- Zn₂GeF₆ (P-31m): r2SCAN meta-GGA conduction-band effective mass parallel to the ab plane 0.64 m0, effective electron mass in the c direction 0.73 m0
- VAl₁₀ (Fd-3m), temp. 600 K: r2SCAN meta-GGA median mean free path (MFP) of heat-conducting phonons 9.2 nm, median velocity of the phonons responsible for heat conduction 3.9 km s⁻¹, median τ of heat-carrying phonons 1.8 ps
- Fe9Ti7O24 (P1): HSE06 hybrid DFT calculated VBM–CBM gap 1.56 eV
- V₂Ir₃Pt₃ (P-6m2): r²SCAN + spin-orbit coupling MCA energy -0.13 meV per magnetic atom, spin magnetization 0.07 T
- Ca2TeF2 (I4/mmm), at 300 K: r2SCAN meta-GGA phonon frequency at which cumulative κ_lat reaches 50% of the total 67 cm^-1, phonon frequency at which cumulative κ_lat reaches 90% of the total 264 cm^-1
- Pb₂IrO₄ (I4/mmm): LAK electronic DOS in a window of about ±0.2 eV centered on the Fermi energy 0.503 states/eV per atom
- Y₂Zn₂Ga₃ (Cmcm): r2SCAN meta-GGA bare intraband plasma frequency ħω_p 3.15 eV, lowest principal unscreened plasma frequency 2.36 eV, energy of the lowest-lying plasmon 13.96 eV, solar-weighted absorptance of an optically thick sample 44 %, T_lum (film thickness 10 nm) 16 %, hyperbolic spectral bandwidth Δ(ħω) 0.00 eV
- AlGeP (P3m1): r²SCAN + spin-orbit coupling (remark: The undoped crystal's own electrons and holes change the coefficient by 10 μV/K or more up to 10¹⁸ per cm³ at 900 K, and the second set's often at heavier doping and lower temperature too. Those values hang on the gap, and on giving electrons and holes the same relaxation time. r2SCAN usually makes a gap too narrow. HSE06 gives these bands a gap of 1.20 eV) undoped Seebeck coefficient α at 600 K (scattering rate ∝ DOS) 424 μV/K, undoped Seebeck coefficient α at 900 K (scattering rate ∝ DOS) 240 μV/K
- CuZn(110)–WC-terminated W₂C(110) interface: r²SCAN+rVV10 interface separation energy 3.23 J m-2, W_ad (capped at 2γ_metal) 3.23 J m-2, wetting angle 0 degrees, interface spacing 1.53 Å
- monoclinic hafnium oxide (P2₁/c), pair made of an aluminum substitutional on hafnium and a tantalum substitutional on hafnium: r2SCAN meta-GGA lowest total energy found for defects 4.54 Å apart minus that of the nearest pair in the 0 charge state 0.23 eV
- Fm-3m LiI(100)/F-43m ScAuSn(100) junction: r²SCAN+rVV10 with HSE06 band edges band offset VBM(film) − VBM(substrate) -2.97 eV, band offset CBM(film) − CBM(substrate) 1.84 eV
- h-BN (P63/mmc), Ni on B's site, in the growth that favours it most: r²SCAN+rVV10 with HSE06 band edges defect formation energy at the valence band maximum (q = +1) 4.12 eV, defect formation energy at the valence band maximum (q = 0) 5.16 eV, defect formation energy at the valence band maximum (q = -1) 7.87 eV, defect formation energy at the valence band maximum (q = -2) 13.09 eV, defect formation energy at the valence band maximum (q = -3) 19.24 eV
- Hf₀.₉Zr₀.₁S₃ (P2₁/m), random mixed crystal: r²SCAN+rVV10 average Hf–S nearest-neighbor distance 2.62 Å, average Zr–S nearest-neighbor distance 2.64 Å
- Mg₄In₄Ga (I4/mmm): r2SCAN meta-GGA bulk resistivity times mean free path along the axis where the product is largest 11.6 ×10⁻¹⁶ Ω m²
- Gd0.5Dy0.5VO3 (Pnma), random alloy: HSE06 hybrid DFT (remark: One of its two starts of the spins gave no result, and may have been far lower, so its energies are only upper limits; 4f levels left out) calculated VBM–CBM gap 2.41 eV
- Pnma NiSi(001)/R-3c Ga₂O₃(01-12) stack: r²SCAN+rVV10 minimum interfacial distance 1.69 Å, dipole-induced potential shift at the interface 0.106 eV
- Li2B6O9F2 (Cc), F vacancy, site 4a at 0.27 0.36 0.15: r²SCAN with HSE06 band edges (remark: further charges may be stable) zero-phonon line for hole capture in charge state 0 5.89 eV, Franck–Condon relaxation energy on hole trapping by the 0 charge state 3.02 eV, mean phonon energy E_ph for capture of a hole by the 0 charge state 93 meV, classical barrier for nonradiative hole capture in charge state 0 0.68 eV, PL peak position for radiative hole capture by the 0 charge state 2.86 eV, full width at half maximum of the emission band at 300 K for hole capture at charge 0 1.28 eV
- Ti₂NbV₂B₆ (Cmmm): r2SCAN meta-GGA Im ε_inter at ħω = 3 eV 18, Im ε_inter at ħω = 5 eV 9.8
- XA-type Fe₂CoSi, +1.5% (001) biaxial strain: PBEsol+DMFT max. long-lived d moment (PM state) 2.426 Bohr magnetons, maximum instantaneous local moment of a d shell 2.665 Bohr magnetons
- Cs₄SrH₆ (R-3c): an estimate of Ce³⁺'s light (r²SCAN+U ΔSCF and a learned potential's force constants, scaled to measurement) estimated photon energy of 5d → 4f emission from trivalent cerium 1.85 eV
- Na₈PbSi₆O₁₈ (R-3m): r2SCAN meta-GGA nearest-neighbour Si–O distance 1.58 Å, nearest-neighbour Pb–O distance 2.15 Å, nearest-neighbour Na–O distance 2.28 Å
- Gd₃Pd₂Rh₄In₃ (Imm2): PBEsol+U electronic DOS in a window of about ±0.4 eV centered on the Fermi energy 0.560 states/eV per atom, spin polarisation near the Fermi level 4.72 %, maximum atom-resolved spin moment 6.921 Bohr magnetons
- NaBa₃IrO₆ (R-3c): r2SCAN meta-GGA B_0 94 GPa
- VSb2O5 (Pnma): HSE06 hybrid DFT maximum absolute local magnetic moment on V (atomic-sphere integration) 0.69 Bohr magnetons, maximum absolute local magnetic moment on O (atomic-sphere integration) 0.10 Bohr magnetons